First-principles data

Within hybrid DFT (HSE06), Sr3Ga2O6 in No. 139 is found to have a computed min. direct gap of 3.569 eV.

Rb2ZnCl4 in I4/mmm was studied in DFT-LDA, where its computed min. direct gap equals 3.380 eV.

Within rev-vdW-DF2, AgSnGaF6 in No. 143 (on the lattice of InSnGaF6) is found to have a computed min. direct gap of 3.486 eV.

SiGe3N4O2 in No. 1 was studied in DFT (r2SCAN), where its computed min. direct gap equals 3.891 eV.

Within HSE06+D3(BJ), C8H4As2 in No. 14 (at 4.5 GPa) (remark: doubtful) is found to have a computed min. direct gap of 1.156 eV.

SrHOI in No. 186 (at 3 GPa) was studied in GLLB-SC, where its computed min. direct gap equals 6.555 eV.

Within r2SCANh, In3B2P3As2 in No. 44 is found to have a computed min. direct gap of 0.748 eV.

Within OFR2, MgZn2O3 in No. 156 is found to have a computed min. direct gap of 1.182 eV. Measurements on MgZn2O3 (alloy, P63mc) find a band gap of 3.99 eV (film, optical transmission).